Simulation summary

Cs2PtCl4 (P4/mmm)
functional: r2SCAN+rVV10
calculated widest gap in the density of states around EF: 2.352 eV
calculated energy of the lowest unoccupied state relative to the highest occupied state: 2.352 eV

Pt3Se4Te2, neutral missing platinum atom (V(Pt)) (next to 3 Se and 3 Te) in a sheet, calculated in a cell of 27 atoms
functional: HSE06
calculated widest gap in the density of states around EF: 0.552 eV
calculated energy of the lowest unoccupied state relative to the highest occupied state: 0.552 eV

NaAuPbTe2 (P-1), Ag substituting for Pb, 1 in 6
functional: TM
calculated widest gap in the density of states around EF: 1.255 eV
calculated energy of the lowest unoccupied state relative to the highest occupied state: 0.000 eV

TlSbTeO6 (P312), neutral Tl interstitial, 27-atom cell
functional: r²SCAN
calculated widest gap in the density of states around EF: 1.871 eV
calculated energy of the lowest unoccupied state relative to the highest occupied state: 0.000 eV

RuNa4H6 (R-3c)
functional: LDA
calculated widest gap in the density of states around EF: 1.903 eV
calculated energy of the lowest unoccupied state relative to the highest occupied state: 1.903 eV

LaYTl2S4 (P2/m), neutral Tl-on-La antisite, 32-atom cell
functional: HSE06
calculated widest gap in the density of states around EF: 1.062 eV
calculated energy of the lowest unoccupied state relative to the highest occupied state: 0.758 eV

BiYK2S4 (P2/m), neutral yttrium on the bismuth site (Y(Bi)), calculated in a cell of 32 atoms
functional: HSE06
calculated widest gap in the density of states around EF: 3.220 eV
calculated energy of the lowest unoccupied state relative to the highest occupied state: 3.220 eV

GeBi4Te7 (P-3m1), yttrium-for-bismuth substitution (Y(Bi)) (site 2 of 2), 1 in every 16 substituted
functional: HISS
calculated widest gap in the density of states around EF: 1.252 eV
calculated energy of the lowest unoccupied state relative to the highest occupied state: 1.252 eV
experiment: undoped GeBi4Te7 (layered, alternating Bi2Te3 quintuple and GeBi2Te4 septuple layers, PbBi4Te7 type, P-3m1): band gap = 0.17 eV (single crystal, 23 K, ARPES)

Sb2Se2Te (R-3m), Au substituting for Sb, 1 in 26
functional: r2SCAN+rVV10
calculated widest gap in the density of states around EF: 0.581 eV
calculated energy of the lowest unoccupied state relative to the highest occupied state: 0.000 eV

SnCu2Cl6 (R3), oxygen-for-chlorine substitution (O(Cl)) (site 2 of 2), 1 in every 24 substituted
functional: HSE06+D3(BJ)
remark: doubtful
calculated widest gap in the density of states around EF: 1.735 eV

Al3GaSc2N6 (P4mm), indium-for-aluminum substitution (In(Al)) (site 3 of 3), 1 in every 12 substituted
functional: HSE12+SOC
calculated widest gap in the density of states around EF: 2.310 eV
calculated energy of the lowest unoccupied state relative to the highest occupied state: 2.310 eV

CuSrNaF6 (P312), neutral native copper interstitial (Cu(i)), calculated in a cell of 27 atoms
functional: GAM
calculated widest gap in the density of states around EF: 3.576 eV
calculated energy of the lowest unoccupied state relative to the highest occupied state: 0.000 eV

Li2CoGeS4 (Pc), As substituting for S (site 1 of 4), 1 in 16
functional: HSE06
calculated widest gap in the density of states around EF: 1.367 eV
calculated energy of the lowest unoccupied state relative to the highest occupied state: 1.367 eV
net μ_spin per cell: 13 μ_B
largest local spin magnetic moment μ_spin: 2.589 μ_B

Mg2SiO4 (P-3m1), beryllium-for-silicon substitution (Be(Si)), 1 in every 6 substituted
functional: M08-SO
remark: doubtful
calculated widest gap in the density of states around EF: 4.444 eV
experiment: undoped Mg2SiO4 (forsterite, Pnma): band gap = 8.7 eV (300 K, normal-incidence specular reflectance)

ZnCdMg2O4 (P4/mmm), neutral missing oxygen atom (V(O)) (next to 4 Cd and 2 Zn), calculated in a cell of 32 atoms
functional: HSE06
calculated widest gap in the density of states around EF: 1.226 eV
calculated energy of the lowest unoccupied state relative to the highest occupied state: 1.226 eV

hexagonal diamond Si (P63/mmc)
functional: HSE06
calculated widest gap in the density of states around EF: 0.957 eV
calculated energy of the lowest unoccupied state relative to the highest occupied state: 0.957 eV
experiment: band gap = 1.2 eV (4-layer polytype, optical transmission)

Al3InP2As2 (P3m1), selenium-for-phosphorus substitution (Se(P)) (next to 1 Al and 3 In), 1 in every 18 substituted
functional: r²SCAN
calculated widest gap in the density of states around EF: 1.907 eV
calculated energy of the lowest unoccupied state relative to the highest occupied state: 0.000 eV

Nb4Mg6O15F (Cm)
functional: GW (G0W0@r2SCAN)
remark: doubtful
calculated widest gap in the density of states around EF: 3.140 eV

ZnBeTe2 (P3m1), gallium-for-zinc substitution (Ga(Zn)), 1 in every 9 substituted
functional: HSE06
calculated widest gap in the density of states around EF: 1.626 eV
calculated energy of the lowest unoccupied state relative to the highest occupied state: 0.000 eV

NiCu2SiO5 (C2/m), neutral missing oxygen atom (V(O)) (site 1 of 4), calculated in a cell of 36 atoms
functional: HSE06
calculated widest gap in the density of states around EF: 1.998 eV
calculated energy of the lowest unoccupied state relative to the highest occupied state: 1.998 eV
net μ_spin per cell: 14 μ_B
largest local spin magnetic moment μ_spin: 1.750 μ_B

PbRb2Te2 (Ibam), neutral missing tellurium atom (V(Te)), calculated in a cell of 30 atoms
functional: DD-PBE0
calculated widest gap in the density of states around EF: 1.598 eV
calculated energy of the lowest unoccupied state relative to the highest occupied state: 1.598 eV

Ag3PdSc3O8 (C2/m), cadmium-for-silver substitution (Cd(Ag)) (site 2 of 2), 1 in every 6 substituted
functional: vdW-DF2
remark: doubtful: the cells may differ in a second way, such as a distortion that only some of them made, so their differences needn't come from the stated change
calculated widest gap in the density of states around EF: 0.709 eV

SiO2 (P6322)
functional: WC
calculated widest gap in the density of states around EF: 5.586 eV
calculated energy of the lowest unoccupied state relative to the highest occupied state: 5.586 eV
experiment: SiO2 (quartz, P3121): band gap = 9.0 eV (approximate)

Zr3GeO8 (I-42m)
functional: PBEsol
calculated widest gap in the density of states around EF: 4.057 eV
calculated energy of the lowest unoccupied state relative to the highest occupied state: 4.057 eV